Computed values

Task: estimate the r2SCAN+U result for the (100) face of Nb<sub>9</sub>MoO<sub>25</sub> [#5] (top layer half a plane of O, then NbO).
Answer: E<sub>surf</sub> 0.8 J m-2

Q: What does r2SCAN give for ScPt<sub>4</sub>Al [#31]?
A: The magnetic moment per atom is 0.0 Bohr magnetons per atom.

Task: estimate the r2SCAN result for Sc<sub>2</sub>MgN [#63].
Answer: imaginary part of the dielectric constant due to interband transitions at 0.5 eV 36, imaginary part of the dielectric constant due to interband transitions at 0.75 eV 34, imaginary part of the dielectric constant due to interband transitions at 1 eV 21, imaginary part of the dielectric constant due to interband transitions at 1.25 eV 18, imaginary part of the dielectric constant due to interband transitions at 1.5 eV 15 and imaginary part of the dielectric constant due to interband transitions at 2 eV 13

Q: What does r2SCAN give for Sc<sub>5</sub>AgS<sub>8</sub> [#216]?
A: The V/N is 22 Å3/atom.

Task: estimate the r2SCAN result for BaSrY4O8 [Pmc21].
Answer: V<sub>zz</sub> at the Ba nucleus -10.0 ×10²¹ V/m², (V<sub>xx</sub> − V<sub>yy</sub>)/V<sub>zz</sub> at the Ba site 0.54, magnitude of C<sub>Q</sub>(Ba) 57.1 MHz, highest Ba NQR frequency 29.9 MHz, V<sub>zz</sub> at the Sr nucleus 2.67 ×10²¹ V/m² and (V<sub>xx</sub> − V<sub>yy</sub>)/V<sub>zz</sub> at the Sr site 0.56

Q: What does LDA give for fcc Ir [#225] ((111) plane strained biaxially by -1.6%)?
A: The density of electronic states g(E) within roughly 0.2 eV on either side of the Fermi level is 0.900 states/eV per atom, the average v<sub>F</sub> is 7.959 10⁵ m/s, the direction-averaged Drude plasma frequency is 10.89 eV, the ħω_p,ab is 10.87 eV, the ω<sub>p</sub> ∥ c is 10.92 eV and the ρ<sub>0λ</sub> averaged over transport directions is 3.638 10⁻¹⁶ Ω m².
Experimentally, Ir (Fm-3m) has a product of resistivity and mean free path of 3.8 10⁻¹⁶ Ω m² (film, 295 K, by Fuchs' model, Fuchs-Sondheimer fit of resistivity against thickness).

Q: What does r2SCAN give for the (11-20) surface of CdHg4Se2Te3 [R3m] (6.8 Å film)?
A: The conduction band minimum below the vacuum level is 4.3 eV.

Q: What does r2SCAN+rVV10 give for Cs2(SH)Cl [P4/nmm]?
A: The hull distance is 13 meV per atom, the cohesive energy of the solid is 3.16 eV/atom and the volumetric mass density is 3.83 g/cm³.